HfZr3O8 (space group I-42m), Al on Hf's site
functional: r2SCAN with HSE06 band edges
transition level ε(3+/2+) measured from the VBM: 0.85 eV
transition level ε(3+/2+) measured down from the CBM: 4.97 eV
transition level ε(2+/+) measured from the VBM: 1.01 eV
transition level ε(2+/+) measured down from the CBM: 4.82 eV
transition level ε(+/-) measured from the VBM: 1.37 eV
transition level ε(+/-) measured down from the CBM: 4.45 eV

Ca2IrIn8 (space group P4/mmm, #123)
functional: DFT-r2SCAN
D(EF): 0.37 per eV per atom

ordered MgTe0.75S0.25 (space group Pmn21, #31), vanadium-on-Mg substitution, site 2a at 0 0.83 0.45
functional: r2SCAN+rVV10 with HSE06 band edges
emission FWHM at 300 K for electron capture in charge state +1: 0.35 eV

MgZr3Ru2 (space group P4/mmm, #123)
functional: DFT-r2SCAN
intensity reflection coefficient at 450 nm: 47 %
intensity reflection coefficient at 550 nm: 55 %
intensity reflection coefficient at 633 nm: 62 %
intensity reflection coefficient at 650 nm: 62 %

Co2B2O5 (space group P-1, #2)
functional: r2SCAN+U and HSE06
maximum polar LO phonon wavenumber: 1545 cm^-1

monoclinic UFeGe (space group P21/m)
functional: DFT-HSE06
computed band-gap energy: 0.00 eV
observed: band gap = 0 eV (a metal, no gap)

AsSI (space group C2/m, #12)
functional: r2SCAN+D3(BJ)
lowest ω_opt(Γ) (< 0 if imaginary): -72.55 cm^-1

Rb2InP (space group Amm2, #38)
functional: r2SCAN+rVV10
E(VB) − E(VB−1): 0.79 eV

Y6CN2S3 (space group C2/m, #12)
functional: DFT-r2SCAN
shear modulus G: 82.8 GPa
E-modulus: 202 GPa
Poisson ratio (ν): 0.22
theoretical density: 5.12 g/cm3
bulk modulus (K): 121 GPa
universal elastic anisotropy index: 0.21

Hf2SnGeO8 (space group I-4m2)
functional: r2SCAN+D3(BJ)-ATM
directional harmonic mean hole mass ⟨1/mh*⟩⁻¹: 1.585 m_0
highest Gamma-point phonon wavenumber of the calculated cell: 896.0 cm^-1
energy relative to the composition-weighted average of HfGeO4 and HfSnO4 in their I41/amd forms: 11.37 meV per atom

hexagonal BeO (10-10)/tetragonal Mo2N (100) interface
functional: r2SCAN+rVV10
remark: this method missed its lab check
film electronic permittivity (out-of-plane): 2.95

HgGa2TeS3 (space group P1)
functional: r2SCAN+rVV10
energy above the convex hull: 52 meV per atom
energy of cohesion: 3.22 eV per atom
theoretical density: 5.39 g/cm3
formation energy E_f calculated with spin–orbit coupling (SOC): -0.578 eV per atom

Zr6GaSb2 (space group P-62m, #189)
functional: DFT-r2SCAN
unscreened Drude plasma frequency ħω_p: 2.11 eV
minimum Drude plasma frequency over polarization directions: 1.37 eV
energy of the lowest-lying plasmon: 16.67 eV
plasmonic FOM (−Re ε/Im ε) at 633 nm: 0.19
solar energy absorption of an opaque layer: 46 %
luminous transmittance of a 10 nm thick film: 30 %

Ti5TaC3 (space group C2/m, #12)
functional: DFT-r2SCAN
average Ti Bader charge: 1.31 e
average Ta Bader charge: 0.47 e
average C Bader charge: -2.34 e

LaZnSbO (space group P4/nmm), Fe on Zn's site
functional: r2SCAN with HSE06 band edges
transition level ε(+/0) measured from the VBM: 0.05 eV
transition level ε(+/0) measured down from the CBM: 0.53 eV
transition level ε(0/-) measured from the VBM: 0.48 eV

Pb3HgBr6 (space group P21/m, #11)
functional: r2SCAN+rVV10
mean Bader atomic volume of lead: 24.7 Å³
mean Bader atomic volume of mercury: 35.5 Å³
mean Bader atomic volume of bromine: 35.7 Å³